DFT results

* Sr-åkermanite (Sr2MgSi2O7) (P-421m): a hybrid's calculation of manganese's light (HSE06 ΔSCF on r2SCAN+U's structure, scaled to measurement) energy of Mn²⁺'s emission 2.32 eV
* AlBN₂ (#115), -3.6% biaxial strain parallel to (001): LDA static dielectric constant 9.3
* YBi2O4Cl (P4/mmm): rVV10 calculated band gap 1.24 eV; vs measured: band gap 2.5 eV (powder, diffuse reflectance)
* Li2AgNbO4 (Pmn21): r2SCAN shear modulus 21.1 GPa, Young's modulus 57 GPa
* strontium copper fluoride (Sr₂CuF₆) (#64): PBE density 4.19 g/cm³, energy above competing phases 0 meV/atom, cohesive energy 4.66 eV/atom; vs measured: Sr2CuF6 (P-4b2): density 4.36 g/cm³ (X-ray density, X-ray powder diffraction)
* lanthanum iron nitride (La₃FeN₅) (#140): r2SCAN magnetic moment 0.00 μB per atom
* H₄O₃Sr (#26), nanosheet, 2 layers thick: MACE-MPA-0+D3(BJ) (machine-learned potential) cleavage energy 1.24 J/m²
* LiPa7P4S12 (P1): r2SCAN+rVV10 magnetic moment 0.00 μB per atom
* C₂SiSn (#156): revPBE+D3(BJ) calculated widest gap near the Fermi level 1.030 eV, calculated gap between filled and empty levels 1.030 eV
* protactinium cobalt arsenide (PaCoAs₂) (#129): r2SCAN density 10.11 g/cm³, energy above competing phases 18 meV/atom, cohesive energy 5.03 eV/atom, states at Fermi level 0.37 per eV per atom
* titanium manganese rhodium germanide (TiMn₂Rh₄Ge) (#129): r2SCAN density 9.49 g/cm³, cohesive energy 5.27 eV/atom, states at Fermi level 0.258 per eV per atom
* magnesium manganese iron oxide (Mg₂Mn₃Fe₇O₁₆) (#6): r2SCAN+U volume 11.0 Å³ per atom
* perovskite caesium cadmium fluoride: SCAN electron effective mass 0.42 electron masses
* tetragonal germanium(IV) oxide: PBEsol bulk modulus 229 GPa; vs measured: bulk modulus 258 GPa (argutite, isothermal)
* indium gallium aluminum oxide (In₂GaAlO₆) (#187), Al_In (q = 0) defect, relative to the pure elements, supercell of 30 atoms: revPBE (remark: doubtful: it includes the strain energy of another functional's geometry) formation energy -3.20 eV
* copper tantalum oxide (CuTaO₃) (#12): r2SCAN density 6.69 g/cm³, energy above competing phases 45 meV/atom, cohesive energy 6.35 eV/atom
* beta-gallium monoselenide, nanosheet, 3 layers thick: PET-OMat-S+D3(BJ) (machine-learned potential) cleavage energy 0.31 J/m²
* P₄RuSi₄ (#1): r2SCAN (remark: without LO-TO splitting) highest zone-center phonon 523 cm⁻¹
* Nb2B3 (Cmcm): PBE density 7.15 g/cm³, energy above competing phases -7 meV/atom, cohesive energy 7.33 eV/atom, states at Fermi level 0.28 per eV per atom
* CrB-type GaLa: PET-OMat-S (machine-learned potential) volume 28.0 Å³ per atom
* monoclinic germanium monoarsenide: optB86b-vdW density 5.23 g/cm³, energy above competing phases -11 meV/atom; vs measured: density 5.37 g/cm³ (SiAs type, directly measured density)
* Cs₄F₄HgTe (#156): rev-vdW-DF2 volume 29.5 Å³ per atom
* copper magnesium sulfide (Cu₂MgS₂) (#5): r2SCAN calculated least direct gap 2.09 eV
* calcium tin iodide (CaSnI₄) (#25): r2SCAN, averaged at 300 K mean hole mass 0.62 mₑ
* Ru-Sn compound RuSn (#198): r2SCAN magnetic moment 0.00 μB per atom
* Heusler AlNi₂Ti: r2SCAN (remark: without LO-TO splitting) highest zone-center phonon 331 cm⁻¹
* Tm-Zn compound Tm₂Zn₁₇ (#166): r2SCAN mean linear thermal expansion at 300 K in the full quasi-harmonic approximation by r2SCAN 20.5 10⁻⁶/K, share of the positive part of the expansion at 300 K that modes with a negative Grüneisen parameter cancel, by r2SCAN 0.0 %, product of Young's modulus and the square of r2SCAN's mean linear expansion at 300 K 51.6 J/(m³ K²)
* calcium zinc antimonide (CaZn₂Sb₂) (#164), +2% biaxial strain parallel to (0001): r2SCAN+SOC (remark: doubtful) density of states within about 0.2 eV of the Fermi level 0.032 states/eV per atom
* B₂K₃O₆Sm (#62): r2SCAN (remark: 4f moments left out) magnetic moment 0.00 μB per atom
* ytterbium nickel germanide (YbNi₂Ge₂) (#139): r2SCAN magnetic moment 0.00 μB per atom
* Cr-Be compound CrBe (#123), (001) surface plane, spin-unpolarized: PBE surface energy 2.60 J/m²
* rutile tin(IV) oxide: r2SCAN volume 12.1 Å³ per atom; vs measured: volume 11.97 Å³/atom (diffraction)